Computed values

the YbPb (110) surface (P4/mmm) (film 5.0 angstroms in thickness) was studied in HISS (remark: doubtful), where its density of electronic states g(E) within roughly 0.2 eV on either side of the Fermi level equals 0.372 states/eV per atom.

the W3Al8 (100) surface (C2/m) (film 4.5 angstroms in thickness) was studied in HSE03, where its density of electronic states g(E) within roughly 0.2 eV on either side of the Fermi level equals 0.447 states/eV per atom.

the SrNi2Si2N (100) surface (I4/mmm) (film 5.7 angstroms in thickness) was studied in r²SCAN, where its density of electronic states g(E) within roughly 0.2 eV on either side of the Fermi level equals 0.421 states/eV per atom.

Within PBEsol+D3(BJ), silver (under biaxial strain of +1.5% in the (111) plane) is found to have a density of electronic states g(E) within roughly 0.2 eV on either side of the Fermi level of 0.257 states/eV per atom and an average Fermi velocity of 14.31 10⁵ m/s.

Within r²SCAN+D3(BJ), In4Bi (P-3m1) is found to have a density of electronic states g(E) within roughly 0.2 eV on either side of the Fermi level of 0.405 states/eV per atom.

Within HSE03, Zr2Te (P63/mmc) (at the lattice parameters of Ti2Te) is found to have a density of electronic states g(E) within roughly 0.2 eV on either side of the Fermi level of 0.288 states/eV per atom.

Pt2NbGe2 (I4/mmm) was studied in r²SCAN, where its density of electronic states g(E) within roughly 0.2 eV on either side of the Fermi level equals 0.900 states/eV per atom.

IrPdGeSi (Pmn21) was studied in r²SCAN+rVV10, where its density of electronic states g(E) within roughly 0.2 eV on either side of the Fermi level equals 0.177 states/eV per atom.

Within HSE06, the Nb6WRh (100) surface (I4/mmm) (film 6.8 angstroms in thickness) is found to have a density of electronic states g(E) within roughly 0.2 eV on either side of the Fermi level of 0.827 states/eV per atom.

Within r²SCAN+rVV10+SOC, SrNbO3 (P63mc) (at 15 GPa) (remark: doubtful: the k-mesh, or the interpolation on it, may be too coarse) is found to have a density of electronic states g(E) within roughly 0.2 eV on either side of the Fermi level of 0.051 states/eV per atom.

Within vdW-DF, LaFeSi3 (I4mm) (-3% uniaxial strain along [110]) is found to have a density of electronic states g(E) within roughly 0.2 eV on either side of the Fermi level of 0.457 states/eV per atom.

Within LDA, HfPdZn2 (P4/mmm) is found to have a density of electronic states g(E) within roughly 0.2 eV on either side of the Fermi level of 0.591 states/eV per atom and an average Fermi velocity of 5.368 10⁵ m/s.

Within WC, Cu2Ge2PBi3 (C2) is found to have a density of electronic states g(E) within roughly 0.2 eV on either side of the Fermi level of 0.248 states/eV per atom.

Sc2RuPd (Fm-3m) was studied in r²SCAN, where its density of electronic states g(E) within roughly 0.2 eV on either side of the Fermi level equals 0.348 states/eV per atom, its average Fermi velocity equals 5.090 10⁵ m/s, its directionally averaged bare plasma frequency equals 4.202 eV and its direction-averaged resistivity scaling figure of merit (ρ0λ) equals 17.53 10⁻¹⁶ Ω m².

Within PBEsol, HfMoSi (Fmmm) is found to have a density of electronic states g(E) within roughly 0.2 eV on either side of the Fermi level of 0.717 states/eV per atom, a Hill shear modulus of 112.2 GPa, a Young's modulus (Voigt–Reuss–Hill average) of 281.5 GPa, a directionally averaged bare plasma frequency of 3.672 eV, a direction-averaged resistivity scaling figure of merit (ρ0λ) of 13.68 10⁻¹⁶ Ω m² and a Poisson's ratio (Voigt–Reuss–Hill average) of 0.255.

Within optB88-vdW, HfTiMoCo (P4mm) (at the lattice parameters of HfTiMoPt) is found to have a density of electronic states g(E) within roughly 0.2 eV on either side of the Fermi level of 1.023 states/eV per atom, an average Fermi velocity of 3.048 10⁵ m/s, an electron spin polarization in an energy window around EF of -8.45 % and a highest spin moment of any atom of 0.552 μ_B.

Measurements on unstrained MnCo2Ge (Fm-3m) find an ordered moment of 3.25 μB (for Mn, XMCD). Within HISS, full-Heusler MnCo2Ge ((111) biaxial strain, ε∥ = +2%, ε⊥ = 0) is found to have a density of electronic states g(E) within roughly 0.2 eV on either side of the Fermi level of 0.316 states/eV per atom, an electron spin polarization in an energy window around EF of -44.21 % and a highest spin moment of any atom of 4.259 μ_B.

Within r²SCAN, MoPd4 (I4/m) (under biaxial strain of +2% in the (001) plane) is found to have a density of electronic states g(E) within roughly 0.2 eV on either side of the Fermi level of 0.772 states/eV per atom, an elastic strain energy of 7.659 meV per atom and an average of the two in-plane principal stresses (tension taken as positive) of 3.918 GPa.

Within r²SCAN, a (101) surface slab of Nb5Ga3 (thickness of about 11 Å, with substitution of the outermost Nb by W) is found to have a density of electronic states g(E) within roughly 0.2 eV on either side of the Fermi level of 0.777 states/eV per atom.

TiMo6 (R-3m) was studied in r²SCAN+D3(BJ), where its density of electronic states g(E) within roughly 0.2 eV on either side of the Fermi level equals 0.472 states/eV per atom.

Within HISS, V5Si (Cmmm) is found to have a density of electronic states g(E) within roughly 0.2 eV on either side of the Fermi level of 0.482 states/eV per atom.

Pd2PtNiSi4 (Amm2) was studied in r²SCAN, where its density of electronic states g(E) within roughly 0.2 eV on either side of the Fermi level equals 0.234 states/eV per atom.

Within PBEsol, Hf5TaAg2 (P-4m2) (uniaxial strain ε = +2.4% along [001]) is found to have a density of electronic states g(E) within roughly 0.2 eV on either side of the Fermi level of 0.926 states/eV per atom, an elastic strain energy of 7.992 meV per atom and a uniaxial normal stress (compression negative) of 5.380 GPa.

Within HSE12+SOC, Nb4B2SnS (P-6m2) is found to have a density of electronic states g(E) within roughly 0.2 eV on either side of the Fermi level of 0.280 states/eV per atom.

Within HSE06, MgYZn2Al (I-4m2) is found to have a density of electronic states g(E) within roughly 0.2 eV on either side of the Fermi level of 0.381 states/eV per atom.

Within r²SCAN, TaNiCuAl (F-43m) is found to have a density of electronic states g(E) within roughly 0.2 eV on either side of the Fermi level of 0.431 states/eV per atom and an average Fermi velocity of 4.780 10⁵ m/s.

Within AM05, Sc6Ga2N (Fm-3m) is found to have a density of electronic states g(E) within roughly 0.2 eV on either side of the Fermi level of 0.868 states/eV per atom.

Within r²SCAN, V3PtN (Pmmm) is found to have a density of electronic states g(E) within roughly 0.2 eV on either side of the Fermi level of 0.778 states/eV per atom.

Within HSEsol+SOC, LaY4Cd (P4/mmm) is found to have a density of electronic states g(E) within roughly 0.2 eV on either side of the Fermi level of 1.103 states/eV per atom.

TaNbPd6 (P-6m2) (+1% biaxial strain in the (11-20) plane) was studied in WC, where its density of electronic states g(E) within roughly 0.2 eV on either side of the Fermi level equals 0.519 states/eV per atom.

Within PBEsol, TiMoCo6 (P4/mmm) (on the lattice of TiMoRu6) (remark: doubtful) is found to have a density of electronic states g(E) within roughly 0.2 eV on either side of the Fermi level of 1.082 states/eV per atom, an electron spin polarization in an energy window around EF of -85.17 % and a highest spin moment of any atom of 1.047 μ_B.

Within vdW-DF3-opt1, TiPdAl (P63/mmc) (+2% biaxial strain in the (0001) plane) is found to have a density of electronic states g(E) within roughly 0.2 eV on either side of the Fermi level of 0.681 states/eV per atom.